Calculated properties

crystal & symmetry & case & method & remark & result & measured \\
\hline
CrB-type niobium monoboride & Cmcm, No. 63 & - & GGA-PBEsol & - & density of states within about 0.2 eV of the Fermi energy 0.244 states/eV per atom; Fermi-surface average of v_F 5.733 10⁵ m/s & - \\
In2Cu2BiSb & P-4m2 & - & GGA-PBEsol & doubtful: the k-mesh, or the interpolation on it, may be too coarse & density of states within about 0.2 eV of the Fermi energy 0.507 states/eV per atom & - \\
Pt-Pd-Zn compound Pt4Pd4Zn & I4/mmm, No. 139 & - & HLE17 & - & density of states within about 0.2 eV of the Fermi energy 1.155 states/eV per atom & - \\
Ru-Co-Ga compound RuCo2Ga & Fm-3m, No. 225 & in the unit cell of FeCo2Ga & GGA-PBEsol & - & density of states within about 0.2 eV of the Fermi energy 0.901 states/eV per atom; Fermi-surface average of v_F 2.575 10⁵ m/s; spin polarization around the Fermi energy -31.27 %; largest local spin magnetic moment μ_spin 1.388 Bohr magnetons & - \\
Ta2ZrS2Se4 & P3m1, No. 156 & - & r2SCAN+D3(BJ) & - & density of states within about 0.2 eV of the Fermi energy 0.606 states/eV per atom & - \\
calcium cobalt silicide CaCo2Si2 & I4/mmm, No. 139 & [110] axis strained uniaxially by +3% & r²SCAN & - & density of states within about 0.2 eV of the Fermi energy 0.417 states/eV per atom; strain energy per atom 9.830 meV/atom; longitudinal stress in uniaxial tension (+) or compression (−) 6.893 GPa & - \\
B20-type manganese monogermanide & - & uniaxial strain ∥ [001]: +3%, transverse dimensions constant & DFT-LDA & - & density of states within about 0.2 eV of the Fermi energy 0.423 states/eV per atom; spin polarization around the Fermi energy -33.38 %; largest local spin magnetic moment μ_spin 2.295 Bohr magnetons & MnGe (P213): ordered moment = 1.81 μB (for Mn, in a model of a helix of constant moment, at 1.8 K, by neutron diffraction, on a powder) \\
nickel germanide & P63/mmc, No. 194 & in the unit cell of NiSn & MS2 & - & density of states within about 0.2 eV of the Fermi energy 0.560 states/eV per atom; Fermi-surface average of v_F 6.599 10⁵ m/s; largest local spin magnetic moment μ_spin 0.000 Bohr magnetons & - \\
ordered W0.5Mo0.5Rh & Pmm2, No. 25 & - & HSEsol & - & density of states within about 0.2 eV of the Fermi energy 0.599 states/eV per atom & - \\
Co8PtIr & P3m1 & - & GGA-PBEsol & - & density of states within about 0.2 eV of the Fermi energy 0.926 states/eV per atom; spin polarization around the Fermi energy -38.47 %; largest local spin magnetic moment μ_spin 1.759 Bohr magnetons & - \\
B20 manganese monosilicide & P213, No. 198 & -1% isotropic strain within the (110) plane & r²SCAN & - & density of states within about 0.2 eV of the Fermi energy 0.449 states/eV per atom; spin polarization around the Fermi energy 6.72 %; largest local spin magnetic moment μ_spin 2.153 Bohr magnetons & unstrained MnSi (B20, P213): ordered moment = 0.4 μB (for Mn, approximate, helical ordered state) \\
Zr-Ag compound Zr2Ag3 & P4/nmm, No. 129 & +2% isotropic strain within the (100) plane & r2SCAN+SOC & - & density of states within about 0.2 eV of the Fermi energy 0.563 states/eV per atom & - \\
Ni-Cu-Al compound Ni3CuAl2 & P3m1, No. 156 & -2.4% isotropic strain within the (11-20) plane & GGA-PBEsol & - & density of states within about 0.2 eV of the Fermi energy 0.655 states/eV per atom; strain energy per atom 12.69 meV/atom; avg. in-plane stress (+ = tension) -7.178 GPa & - \\
L12 Pt3Cr & Pm-3m, No. 221 & -1.5% isotropic strain within the (110) plane & GGA-PBEsol & - & density of states within about 0.2 eV of the Fermi energy 1.141 states/eV per atom; Fermi-surface average of v_F 3.285 10⁵ m/s; spin polarization around the Fermi energy 57.21 %; largest local spin magnetic moment μ_spin 2.619 Bohr magnetons; magnetocrystalline anisotropy energy E_MCA (positive favors an easy axis) -0.352 meV/atom; magnetocrystalline anisotropy energy density (positive for an easy axis) -3.989 MJ/m³ & unstrained Pt3Cr (Pm-3m): ordered moment = 2.88 μB (for Cr, polarized neutron diffraction) \\
GeBi2Se2Te2 & R-3m, No. 166 & at a pressure of 2 GPa & BLYP & - & density of states within about 0.2 eV of the Fermi energy 0.429 states/eV per atom & - \\
Ba-Pt-Zn compound BaPtZn3 & Pm-3m, No. 221 & - & LDA+SOC & - & density of states within about 0.2 eV of the Fermi energy 0.492 states/eV per atom & - \\
Zr-Pt compound ZrPt7 & Fm-3m, No. 225 & - & DFT-LDA & - & density of states within about 0.2 eV of the Fermi energy 0.961 states/eV per atom & - \\
Zn-Ag-Al compound ZnAg6Al & P-6m2, No. 187 & - & HISS & - & density of states within about 0.2 eV of the Fermi energy 0.251 states/eV per atom & - \\
cobalt(II) selenide & - & sheet, parallel bilayer, Se-on-Se stacking & EV93 & - & density of states within about 0.2 eV of the Fermi energy 0.928 states/eV per atom & - \\
Cr-Ir compound CrIr3 & Pm-3m, No. 221 & - & mBEEF & - & density of states within about 0.2 eV of the Fermi energy 0.670 states/eV per atom; Fermi-surface average of v_F 5.910 10⁵ m/s; spin polarization around the Fermi energy 37.05 %; largest local spin magnetic moment μ_spin 2.325 Bohr magnetons & - \\
cobalt nickel telluride CoNiTe4 & C2/m, No. 12 & (010) surface plane, thickness t = 3.8 Å & AM05 & - & density of states within about 0.2 eV of the Fermi energy 0.831 states/eV per atom & - \\
Rh-Sn compound RhSn2 & I4/mcm, No. 140 & +2% isotropic strain within the (110) plane & GGA-PBEsol & - & density of states within about 0.2 eV of the Fermi energy 0.418 states/eV per atom; strain energy per atom 9.763 meV/atom; avg. in-plane stress (+ = tension) 3.943 GPa & - \\
Sr-Pt-Sn compound SrPt3Sn2 & P6/mmm, No. 191 & - & optB88-vdW & - & density of states within about 0.2 eV of the Fermi energy 0.706 states/eV per atom & - \\
Mg-Nb-Pd compound Mg2NbPd3 & P4/mmm, No. 123 & - & r²SCAN & - & density of states within about 0.2 eV of the Fermi energy 0.381 states/eV per atom & - \\
PdTlSe & C2/m & - & OFR2 & - & density of states within about 0.2 eV of the Fermi energy 0.130 states/eV per atom & - \\
Pt-Cu-Al compound PtCu2Al & I-4m2, No. 119 & in the unit cell of PtNi2Al & HSE & - & density of states within about 0.2 eV of the Fermi energy 0.280 states/eV per atom; Fermi-surface average of v_F 10.41 10⁵ m/s & - \\
lanthanum nickel germanide La2Ni3Ge & P-6m2, No. 187 & -1% isotropic strain within the (0001) plane & HISS+SOC & - & density of states within about 0.2 eV of the Fermi energy 0.396 states/eV per atom; strain energy per atom 2.404 meV/atom; avg. in-plane stress (+ = tension) -2.106 GPa & - \\
hafnium tin zirconium carbide HfSn3Zr4C2 & Fmmm, No. 69 & - & mBEEF & - & density of states within about 0.2 eV of the Fermi energy 0.772 states/eV per atom & - \\
strontium lanthanum tungsten oxide Sr2LaWO6 & C2/m, No. 12 & +1% isotropic strain within the (001) plane & r²SCAN & - & density of states within about 0.2 eV of the Fermi energy 0.446 states/eV per atom; strain energy per atom 1.319 meV/atom; avg. in-plane stress (+ = tension) 1.516 GPa & - \\
MoTiSiGe & Pmm2, No. 25 & - & GGA-PBEsol & - & density of states within about 0.2 eV of the Fermi energy 0.476 states/eV per atom; Hill shear modulus 86.72 GPa; E_VRH 221.7 GPa; Poisson's ratio (Hill) 0.278; longitudinal sound speed in the polycrystalline material 6.469 km s⁻¹; polycrystalline shear wave velocity 3.586 km s⁻¹ & - \\
Rh-Pt-Ag-Al compound RhPtAgAl & F-43m, No. 216 & - & PBEsol+SOC & - & density of states within about 0.2 eV of the Fermi energy 0.680 states/eV per atom & - \\
YV2Al4 & I4/mmm & (101) surface, 4.1 Å film & SOGGA & - & density of states within about 0.2 eV of the Fermi energy 1.323 states/eV per atom & - \\